| Compound | Space group | Case | Theory | Result | experiment |
|---|---|---|---|---|---|
| TiMn2 | P63/mmc | - | r²SCAN | heat capacity Cv at 50 K 9.9 J/(mol K); heat capacity Cv at 100 K 37.2 J/(mol K); heat capacity Cv at 200 K 61.5 J/(mol K); heat capacity Cv at 298 K 68.4 J/(mol K); heat capacity Cv at 600 K 73.2 J/(mol K); heat capacity Cv at 1000 K 74.1 J/(mol K) | - |
| YPd2Zn2 | I4/mmm | - | r²SCAN | E above hull 82 meV/atom; cohesion energy 3.70 eV atom⁻¹; total DOS at the Fermi energy 0.44 per eV per atom; γ_bare 5.15 mJ/(mol K²); density 7.96 g/cm3 | - |
| Ga3Sr3Ge2 | Cmcm, no. 63 | - | r²SCAN | E above hull 55 meV/atom; cohesion energy 3.32 eV atom⁻¹; total DOS at the Fermi energy 0.32 per eV per atom; γ_bare 6.00 mJ/(mol K²); density 4.87 g/cm3 | - |
| hexagonal iron germanide (FeGe) | P6/mmm, no. 191 | -1.2% uniaxial strain along [1-100] | PBEsol+DMFT | electronic specific-heat coefficient γ 49.26 mJ/(mol K²) | FeGe (P213): Sommerfeld coefficient 10.6 mJ/(mol K²) (at low temperatures, from the heat capacity, on single crystals) |
| Ga4IrRh3Y2 | P-4m2, no. 115 | - | r²SCAN | E above hull 15 meV/atom; cohesion energy 5.16 eV atom⁻¹; total DOS at the Fermi energy 0.43 per eV per atom; γ_bare 10.2 mJ/(mol K²); density 8.94 g/cm3; SOC-corrected formation energy -0.854 eV atom⁻¹ | - |
| Ga9Ni4Ti11 | Cmmm, no. 65 | - | r²SCAN | E above hull 32 meV/atom; cohesion energy 4.50 eV atom⁻¹; total DOS at the Fermi energy 0.47 per eV per atom; γ_bare 26.9 mJ/(mol K²); density 6.49 g/cm3 | - |
| gamma-titanium aluminide (TiAl) | P4/mmm, no. 123 | +4.5% shear strain between [110] and [001] | PBEsol+DMFT | electronic specific-heat coefficient γ 5.796 mJ/(mol K²) | - |
| RhMnHf2 | P4/mmm, no. 123 | - | PBEsol+DMFT | electronic specific-heat coefficient γ 2.604 mJ/(mol K²) | - |
| MgHf2Nb3N6 | C2/m | - | r²SCAN | E above hull 93 meV/atom; cohesion energy 6.67 eV atom⁻¹; total DOS at the Fermi energy 0.33 per eV per atom; γ_bare 9.2 mJ/(mol K²); density 9.42 g/cm3; SOC-corrected formation energy -1.467 eV atom⁻¹ | - |
| tetragonal lithium iodate (LiIO3) | - | - | r²SCAN | heat capacity Cv at 50 K 23.5 J/(mol K); heat capacity Cv at 100 K 45.0 J/(mol K); heat capacity Cv at 200 K 76.0 J/(mol K); heat capacity Cv at 298 K 93.5 J/(mol K); heat capacity Cv at 600 K 114.5 J/(mol K); heat capacity Cv at 1000 K 120.5 J/(mol K) | LiIO3 (hexagonal, P63): heat capacity 106 J/(mol K) |
| MnCuCaTe3 | P21/m, no. 11 | - | r2SCAN+rVV10 | E above hull 82 meV/atom; cohesion energy 3.67 eV atom⁻¹; total DOS at the Fermi energy 0.38 per eV per atom; γ_bare 5.40 mJ/(mol K²); density 5.89 g/cm3; SOC-corrected formation energy -0.778 eV atom⁻¹ | - |
| GaRbH2 | Pnma, no. 62 | - | r²SCAN | heat capacity Cv at 50 K 28.0 J/(mol K); heat capacity Cv at 100 K 42.0 J/(mol K); heat capacity Cv at 200 K 56.0 J/(mol K); heat capacity Cv at 298 K 66.0 J/(mol K); heat capacity Cv at 600 K 83.2 J/(mol K); heat capacity Cv at 1000 K 92.0 J/(mol K) | - |